Simulation summary

When CaGaSiH (P3m1) is calculated with DFT-PBEsol, the lowest optical-branch frequency at the BZ center (negative for an imaginary mode) is 161.0 cm⁻¹.
When Cs2TeI6 (Fm-3m) (at 2 GPa) is calculated with DFT-PBEsol, the lowest optical-branch frequency at the BZ center (negative for an imaginary mode) is 15.68 cm⁻¹.
We ran DFT-PBEsol on BaAg2S2 (P-3m1) and found that its lowest optical-branch frequency at the BZ center (negative for an imaginary mode) is 52.42 cm⁻¹.
We ran DFT-PBEsol on KO3Br (R3m) (+2.4% equibiaxial strain in (0001)) and found that its lowest optical-branch frequency at the BZ center (negative for an imaginary mode) is 90.08 cm⁻¹.
We ran DFT (LDA) on Mo3Ag (Pm-3n) and found that its lowest optical-branch frequency at the BZ center (negative for an imaginary mode) is 106.8 cm⁻¹.
When YGa2AlN4 (Pm) is calculated with PET-OMat-S (machine-learned potential), the lowest optical-branch frequency at the BZ center (negative for an imaginary mode) is 118.5 cm⁻¹.
When ordered AgIn0.5Ga0.5 (P4/mmm) is calculated with SevenNet-0 (machine-learned potential) (remark: doubtful: it relaxed to a cell whose proportions differ from the given one's by over 8%), the lowest optical-branch frequency at the BZ center (negative for an imaginary mode) is 32.65 cm⁻¹.
When AlB2-type MgB2 (P = 20 GPa) is calculated with PET-OMat-S (machine-learned potential), the lowest optical-branch frequency at the BZ center (negative for an imaginary mode) is 389.7 cm⁻¹.
We ran DFT-PBEsol on ZrPtGe (F-43m) (-3% uniaxial strain along [110], other dimensions held) and found that its lowest optical-branch frequency at the BZ center (negative for an imaginary mode) is 182.3 cm⁻¹.
When TiTaRu2 (P4/mmm) is calculated with MACE-MPA-0 (machine-learned potential), the lowest optical-branch frequency at the BZ center (negative for an imaginary mode) is 99.41 cm⁻¹.
We ran DFT (r2SCAN) on hcp Y (P63/mmc) (+1.5% uniaxial strain along [11-20], other dimensions held) and found that its lowest optical-branch frequency at the BZ center (negative for an imaginary mode) is 86.25 cm⁻¹.
When ordered Mg0.5Zn0.5O (P-6m2) (uniaxially strained by +2% along [1-100]) is calculated with DFT-PBEsol, the lowest optical-branch frequency at the BZ center (negative for an imaginary mode) is 193.2 cm⁻¹.
We ran PBE+D3(BJ) on CdZnS2 (P-4m2) (+2.4% biaxial strain in the (001) plane, other dimensions held) and found that its lowest optical-branch frequency at the BZ center (negative for an imaginary mode) is 69.94 cm⁻¹.
When cubic ReO3 (under uniaxial strain of -2.25% in the [110] direction, other dimensions fixed) is calculated with PET-OMAD-S (machine-learned potential), the lowest optical-branch frequency at the BZ center (negative for an imaginary mode) is 346.5 cm⁻¹.
When antifluorite Li2S (Fm-3m) is calculated with SCAN, the lowest optical-branch frequency at the BZ center (negative for an imaginary mode) is 320.3 cm⁻¹.
We ran DFT-PBEsol on LiHgN (F-43m) (remark: doubtful) and found that its lowest optical-branch frequency at the BZ center (negative for an imaginary mode) is 112.5 cm⁻¹.
We ran SevenNet-0 (machine-learned potential) on ordered IrGe0.5Si0.5 (Fm-3m) and found that its lowest optical-branch frequency at the BZ center (negative for an imaginary mode) is -131.2 cm⁻¹.
When NbMo (Cmme) is calculated with PET-MAD-S 1.6 (machine-learned potential), the lowest optical-branch frequency at the BZ center (negative for an imaginary mode) is 86.42 cm⁻¹.
We ran DFT (r2SCAN) on cubic LuH2 (+0.75% equibiaxial strain in (001)) and found that its lowest optical-branch frequency at the BZ center (negative for an imaginary mode) is 963.3 cm⁻¹, its ρ_ph(300 K) in the ab plane is 14.32 μΩ-cm, its ρ_c (phonon-limited, 300 K) is 14.50 μΩ-cm, its e-ph coupling constant is 0.339 and its average distance an electron travels between collisions at room temperature is 9.840 nm. Experimentally, unstrained LuH2 (cubic fluorite, Fm-3m) has a resistivity of 9.3 μΩ cm (295 K, four-probe resistivity).
We ran PBEsol+SOC on Al2AsSb (P-4m2) and found that its lowest optical-branch frequency at the BZ center (negative for an imaginary mode) is 73.25 cm⁻¹.
When YScAl2N4 (P4mm) is calculated with PET-OMat-S+D3(BJ) (machine-learned potential), the lowest optical-branch frequency at the BZ center (negative for an imaginary mode) is -220.3 cm⁻¹.
We ran DFT-PBEsol on rhombohedral LaAlO3 (R-3c) and found that its lowest optical-branch frequency at the BZ center (negative for an imaginary mode) is 25.85 cm⁻¹, its directionally averaged lattice thermal conductivity κ_L at room temperature is 7.833 W/(m·K), its κ_L perpendicular to c at room temperature is 7.146 W/(m·K), its c-axis lattice thermal conductivity at room temperature is 9.207 W/(m·K) and its average κ_L at room temperature (isotopically pure) is 7.840 W/(m·K). Experiment gives LaAlO3 (R-3c) a thermal conductivity of 9 W/(m K) (295 K).
When Ag2CuSn (I-4m2) is calculated with PET-MAD-S 1.6 (machine-learned potential) (remark: doubtful: it relaxed to a cell whose proportions differ from the given one's by over 8%), the lowest optical-branch frequency at the BZ center (negative for an imaginary mode) is 91.42 cm⁻¹.
We ran rigid-ion Morse (force field) on rutile SnO2 (P4_2/mnm) (under uniaxial strain of +1% in the [001] direction, other dimensions fixed) and found that its lowest optical-branch frequency at the BZ center (negative for an imaginary mode) is 170.7 cm⁻¹.